VFe2Ni5 in Fmm2 | r2SCAN + SOC | spin magnetisation 0.88 T
Zr5Co6Zn in Immm | r2SCAN + SOC | spin magnetisation 0.27 T
CrMnFe<sub>2</sub> in No. 216 | r2SCAN + SOC | spin magnetisation 1.17 T
CoNi<sub>5</sub>Pt<sub>6</sub> in No. 71 | r2SCAN + SOC | spin magnetisation 0.66 T
MgNiRh<sub>2</sub>B in No. 123 | r2SCAN + SOC | spin magnetisation 0.16 T
MnCo<sub>3</sub> in No. 123 | r2SCAN + SOC | spin magnetisation 2.31 T [lab value: Co0.75Mn0.25 (alloy, Fm-3m): saturation moment per atom 0.5 μB (magnetisation)]
ZnCrTeO<sub>6</sub> in No. 163 | r2SCAN + SOC | spin magnetisation 0.24 T
Fe<sub>2</sub>Rh<sub>5</sub>Al in No. 55 | r2SCAN + SOC | spin magnetisation 1.04 T
Sc2CoNiC in P4/mmm | r2SCAN + SOC | spin magnetisation 0.20 T
YFe<sub>4</sub>Si<sub>2</sub> in No. 58 | r2SCAN + SOC | spin magnetisation 1.07 T
VCo<sub>10</sub>B<sub>3</sub> in No. 225 | r2SCAN + SOC | spin magnetisation 0.91 T
Fe<sub>3</sub>In<sub>2</sub>S<sub>2</sub> in No. 166 | r2SCAN + SOC | spin magnetisation 0.70 T
NbMnNiPt in Pmmm | r2SCAN + SOC | spin magnetisation 0.39 T
V<sub>3</sub>P<sub>2</sub> in No. 83 | r2SCAN + SOC | spin magnetisation 0.16 T
Ni<sub>5</sub>Pd<sub>6</sub>Cu in No. 71 | r2SCAN + SOC | spin magnetisation 0.47 T
V<sub>2</sub>MoSiO<sub>6</sub> in No. 1 | r2SCAN + SOC | spin magnetisation 0.23 T
La3Ni2Pt7 in R-3m | r2SCAN + SOC | spin magnetisation 0.07 T
Mn<sub>2</sub>VSe<sub>6</sub> in No. 12 | r2SCAN + SOC | spin magnetisation 0.43 T
VO<sub>2</sub> in No. 29 | r2SCAN + SOC | spin magnetisation 0.40 T
V<sub>5</sub>Ru<sub>2</sub>Rh in No. 139 | r2SCAN + SOC | spin magnetisation 0.21 T
FeCo14Ge in P4/mmm | r2SCAN + SOC | spin magnetisation 1.83 T
KTP-type KVO(PO<sub>4</sub>) | r2SCAN + SOC | spin magnetisation 0.11 T
Hf<sub>3</sub>Fe<sub>4</sub>P<sub>4</sub> in No. 71 | r2SCAN + SOC | spin magnetisation 0.60 T